Cu8Zn (I4/mmm) / r²SCAN / formation energy -0.03 eV per atom
kesterite Cu2MgSe4Sn / Meep, on r2SCAN with the gap of HSE06 / wire-grid extinction ratio at 248 nm 37.8 dB / wire-grid transmittance at 248 nm 43 %
eta-Fe3NNb3 / r²SCAN / electrons per atom (filled shells, Nb 4d) 4.1 / band centre from the Fermi level (filled shells, Nb 4d) -2.66 eV / electrons per atom (filled shells, Fe 3d) 6.7 / band centre from the Fermi level (filled shells, Fe 3d) -2.75 eV / electrons per atom (filled shells, N 2p) 4.0 / band centre from the Fermi level (filled shells, N 2p) -6.09 eV
CaNi2P4 (Fddd) / r²SCAN / volume 16.1 Å³ per atom
Gd0.375Bi0.625VO4 (I41/amd), random alloy / r²SCAN / mean sizes of spin moments in atomic spheres (Gd) 6.88 μB
La2Cu7Al (P-4m2) / r²SCAN / volume 17.4 Å³ per atom
FIO2 (P2_12_12_1) / r2SCAN and r2SCAN+rVV10 (remark: signs depend on the cell's orientation) / electrons' part of the Pockels coefficient (r63) 1.67 pm/V / electrons' part of the Pockels coefficient (r52) 1.83 pm/V / electrons' part of the Pockels coefficient (r41) 1.50 pm/V
AgCd3PS6 (Cc) / r²SCAN / formation energy -0.57 eV per atom
GaNbTi2 (Fm-3m) / PET-OMat-S (machine-learned potential) (remark: without LO-TO splitting) / highest zone-center phonon 235 cm⁻¹
Ga2Mg3Rh2 (R-3m) / r²SCAN / bulk modulus 92 GPa
Ti4W5 (P-3m1), -1% biaxial strain in the (10-10) plane / HSE06 / volume 15.8 Å³ per atom
La2MgNi2 (P4/mbm), La 3d core level, reference: fcc lanthanum, in space group 225 / r²SCAN / initial state part of the shift -0.66 eV
Ag2F4Ni (Pbam), at 300 K / r2SCAN+U / cubic forces at classical thermal displacements percent of harmonic 26 / four phonon percent of heat carrying phonons scattering 25 / tunnelling percent of conductivity 25
PdSiF6 (R-3) / r²SCAN / bulk modulus 40 GPa
C2/m Ni3Sn4(001) on Fm-3m TiN(100), fit 2 / r2SCAN+rVV10 / work of separation 1.67 J/m² / shortest distance across 1.93 Å / contact potential 1.53 eV
F5KPd (C2/c) / r2SCAN+SOC / valence spin splitting 0.00 meV / valence spin splitting coefficient α 0.00 eV Å / conduction spin splitting 0.00 meV / conduction spin splitting coefficient α 0.00 eV Å
interface of LaLu0.5Al0.5O3 with AgNb0.25Ta0.75O3 on a (001) LaLu0.5Al0.5O3 substrate / a dielectric-dependent hybrid+SOC (remark: this method failed a lab check: barrier for electrons) / electron barrier from the first layer into the second -3.167 eV
GaAlSe3 (Cc) / r2SCAN+rVV10 and r2SCAN / hole Frohlich coupling 1.17 / hole polaron binding 38 meV / mean longitudinal polar phonon 30 meV
Ge2O7Sn2 (P-1) / r²SCAN / mean Bader basin volume (Sn) 16.2 Å³ / mean Bader basin volume (Ge) 7.8 Å³ / mean Bader basin volume (O) 14.6 Å³
La2NiAuN (P4/mmm) / r²SCAN / shear modulus 34.4 GPa / Young's modulus 92.8 GPa / Poisson ratio 0.35 / density 8.90 g/cm³ / hydrostatic bulk modulus 101 GPa / universal anisotropy index 0.35
Ba2Fe2O13Ti4 (C2/m) / r2SCAN+U / hole mass (at 3° from the normal to the ab plane) 2.0 m_e / hole mass (at 3° from a) 16 m_e / hole mass (along b) 36 m_e
Pt3Sc2 (Fdd2) / r²SCAN / nearest neighbours (Sc–Pt) 2.70 Å
AgAlTe2 (I-42d), at 4.5 GPa / LDA / volume 27.2 Å³ per atom; vs observed: AgAlTe2 (I-42d) at ambient pressure: volume 29.31 Å³/atom (diffraction)
Cu3Mo4 (Fmmm), +1.2% uniaxial strain along [001] / HISS / density of states within about 0.2 eV of the Fermi level 0.552 states/eV per atom